With r²SCAN, we obtain for monoclinic La8RuGa2 in C2/m a plasma frequency of 2.32 eV, a rms Fermi velocity of 2.86 ×10⁵ m/s, a resistivity times mean free path of 28.0 ×10⁻¹⁶ Ω m², a lowest plasma frequency of 2.09 eV, a highest plasma frequency of 2.63 eV and a resistivity times mean free path along best axis of 22.7 ×10⁻¹⁶ Ω m².

Calculations on the (110) surface plane of orthorhombic YAlC in Cmcm (9.7 Å film) with HISS (remark: doubtful: it includes the strain energy of another functional's geometry) yield a surface energy of 2.34 J/m2.

Calculations on Cs3Ca2MgCl9 in P-3m1 with HSE06 yield a calculated least direct gap of 7.00 eV and a calculated band gap with spin-orbit coupling of 6.86 eV.

With r²SCAN, we obtain for tetragonal TaBeB in I-4m2 a shear modulus of 235 GPa and a Young's modulus of 539 GPa.

Calculations on tetragonal LiZr3In4 in I4/mmm (spin-orbit: if heavy) with r2SCAN with the coupling to phonons yield a Sommerfeld coefficient γ in r2SCAN, with any correction for spin-orbit coupling of 13.63 mJ/(mol K²).

With r2SCAN+rVV10 and r2SCAN, we obtain for Ba2BiAlS5 in Cmc21 a strongest infrared line of 309 cm-1, a strongest infrared line's intensity of 548 km/mol, a total infrared intensity of 4217 km/mol and a highest polar longitudinal frequency of 488 cm-1.

With PET-MAD-S 1.6 (machine-learned potential), we obtain for triclinic AgCuCdSnSeS3 in P1 (+3% biaxial strain in the (010) plane) a lowest optical phonon at the zone centre (negative if imaginary) of 41.86 cm⁻¹.

Calculations on triclinic C20H20F4N8O10 in P-1 with r2SCAN+rVV10 yield a mean electron mass of 5.10 m_e.

Calculations on orthorhombic Cs6AuH4 in Cmcm with r2SCAN+rVV10 yield a mean Bader charge (Cs) of 0.69 e, a mean Bader charge (Au) of -1.07 e and a mean Bader charge (H) of -0.76 e.

With LDA, we obtain for the (10-10) surface of CoSn in P63/mmc (13.3 Å film) a calculated band gap of 0.00 eV. Experimentally, bulk CoSn (P6/mmm) has a band gap of 0 eV (metallic, no gap).

With r2SCAN+U, we obtain for K3Mg2CoF9 in P-3m1 a quadrupole coupling size (Co) of 98.7 MHz and a highest NQR line (Co) of 21.2 MHz.

Calculations on cubic Sc4Ru7Si6 in Im-3m with r²SCAN yield a volume of 15.0 Å³/atom.